Computed values

## orthorhombic Ba2LuO3(O2) in #31
r2SCAN results
V/N: 17.0 Å³ per atom

## orthorhombic Y2Ti2Si3 in #62, spin-restricted
r2SCAN results
V/N: 19.1 Å³ per atom

## orthorhombic Ag2SnSSe2 in #36
PBEsol results
V/N: 25.7 Å³ per atom

## orthorhombic Sr2IrPtIn4 in #38
r2SCAN results
V/N: 24.4 Å³ per atom

## CoPtNi2Si5 in Imm2, +1.5% biaxial strain in the (001) plane
PBEsol results
V/N: 13.4 Å³ per atom

## trigonal Au2AgGa2 in #164
HSE06 results
remark: doubtful: it relaxed to a cell whose proportions differ from the given one's by over 8%
V/N: 19.0 Å³ per atom

## Sr2W2N5 in C2/m
r2SCAN results
V/N: 15.6 Å³ per atom

## monoclinic BaZn3Ge2 in #12
r2SCAN results
V/N: 20.9 Å³ per atom

## hexagonal UIr3B2 in #191, +1% uniaxial strain parallel to [0001]
r2SCAN results
V/N: 13.6 Å³ per atom
measured: unstrained UIr3B2 (P6/mmm): volume 13.24 Å³/atom (diffraction)

## rhombohedral Mg3ScGaO6 in #160
r2SCAN results
V/N: 11.5 Å³ per atom

## trigonal CoAgCu2Al6 in #156
PET-OMat-S (machine-learned potential) results
V/N: 15.2 Å³ per atom

## cubic Cs2SnF6 in #225
PET-MAD-S 1.6 (machine-learned potential) results
V/N: 21.3 Å³ per atom

## tetragonal TiMo2In in #131
r2SCAN results
V/N: 16.9 Å³ per atom

## orthorhombic WMo3 in #71
HSE06 results
V/N: 15.5 Å³ per atom

## monoclinic La4GeAsSe2 in #10
PET-OMat-S (machine-learned potential) results
V/N: 29.6 Å³ per atom

## cubic Zn26CrO27 in #225
r2SCANh results
V/N: 9.7 Å³ per atom

## Ti3SiO in Cmcm
r2SCAN results
V/N: 13.0 Å³ per atom

## monoclinic Zn3FeO4 in #6
r2SCAN+U results
V/N: 12.0 Å³ per atom

## monoclinic Tl2PuSe3 in #12
r2SCAN+rVV10 results
V/N: 29.8 Å³ per atom

## LaCoIr in C2/m
r2SCAN results
V/N: 18.1 Å³ per atom

## tetragonal Ce2Ir3PdSi4 in #115, at p = 7.5 GPa
r2SCAN results
remark: doubtful
V/N: 16.6 Å³ per atom

## tetragonal FeTaO4 in #119, -2.4% equibiaxial strain in (001)
PBEsol results
V/N: 12.0 Å³ per atom

## LaBiZnO4 in P21/m
r2SCAN+rVV10 results
V/N: 15.6 Å³ per atom

## tetragonal LaCu2P2 in #139
r2SCAN results
V/N: 17.1 Å³ per atom

## tetragonal NbAu6Zn in #123
PBEsol results
V/N: 16.9 Å³ per atom

## orthorhombic CdCoPu2O8 in #65
r2SCAN+U results
V/N: 13.0 Å³ per atom

## orthorhombic Ca2AsN3 in #64
r2SCAN results
V/N: 13.7 Å³ per atom

## monoclinic Sc2CuNi5Ge in #8
SevenNet-0 (machine-learned potential) results
V/N: 13.7 Å³ per atom

## cubic KAgGeCl6 in #216
HSE06 results
V/N: 25.2 Å³ per atom

## tetragonal Mg4ZnSe5 in #87
r2SCAN+D3(BJ) results
V/N: 19.8 Å³ per atom

## orthorhombic LiCaAs in #62
r2SCAN results
V/N: 20.5 Å³ per atom

## LaTi0.875Ga0.125O3 in Pnma, random alloy
r2SCAN+U results
V/N: 12.5 Å³ per atom